Computed values

Compound  Symmetry  Case  Theory  Cell volume per atom [A^3/atom]  measured
Sr₂LiCuP₂  Pmm2  -  HISS+SOC  21.5  -
β-silver iodide  P6₃mc  -  r²SCAN+rVV10  34.8  volume 34.03 Å³/atom (diffraction)
LaYPtPd  Amm2  -  r²SCAN  23.8  -
InGaSeS₂  P3̄m1  -  HSE06+D3  22.7  -
Ca₃Mg₄  I4/mmm  -  r²SCAN  30.2  -
Ti₄Zn₃Hg  I4/mmm  -  HSE06  16.4  -
WFeRh₂  P4/mmm  -  r²SCAN  13.7  -
K₃SrF₅  P2₁/m  -  r²SCAN  18.0  -
Nb₃Se  Pm3̄n  -  WC  16.9  -
BaSrFe₄O₈  P3̄1m  -  r²SCAN+U  14.9  volume 14.88 Å³/atom (diffraction)
Ti₃NbC₂  R3̄m  -  r²SCAN  13.4  -
PbCd₆O₈  Fm3̄m  -  r²SCAN  13.9  -
tantalum carbide  Cmcm  -  r²SCAN  12.3  TaC (Fm-3m): volume 11.04 Å³/atom (diffraction)
LuHS  P6̄m2  -  r²SCAN  14.0  -
RbKCu₂C₄  P4̄m2  under 2 GPa pressure  HSE06  22.2  -
Ca3Cr2(SeO3)6  R-3c  -  r²SCAN+U  14.0  -
Ba₂Sr₄N₃H₃  C2/m  +1.5% (010) biaxial strain  HSE03  21.2  -
Ni₃Pt₂Sn₄  P3m1  -  r²SCAN  17.4  -
MnP-type nickel monosilicide  -  uniaxially strained by -2% along [100]  PBEsol  11.7  unstrained NiSi (Pnma): volume 12.10 Å³/atom (diffraction)
Ac₂InTe  P4/mmm  -  r²SCAN  39.1  -
HfZr₃N₂  Amm2  -  r²SCAN  15.9  -
SrAgCuSe₂  C2/m  -  r²SCAN  22.7  -
Sc₂S₀.₃₅Se₂.₆₅  Fddd  randomly mixed alloy  r²SCAN  23.9  -
Ca₂Si₅N₈  Cc  -  HSE06  12.0  -
In₄Hf₂WO₁₂  P1  -  r²SCAN  12.2  -
silica  P2₁2₁2₁  -  r²SCAN  15.0  SiO2 (P3221): volume 12.57 Å³/atom (diffraction)
GaAsS₄  I4̄  -  TM  22.9  -
ReAlSn  P4/nmm  -  r²SCAN  16.7  -
Si₆CSn₄Ge  P1  -1.5% (010) biaxial strain  PBEsol  21.8  -
CsRbK₂I₄  P2/m  -  MS-PBEl  54.4  -
VSn₄S₆Se₄  P3m1  -  BEEF-vdW  25.9  -
BaZn₂As₂  P3̄m1  +1% (0001) biaxial strain  r²SCAN  24.5  unstrained BaZn2As2 (Pnma): volume 23.19 Å³/atom (diffraction)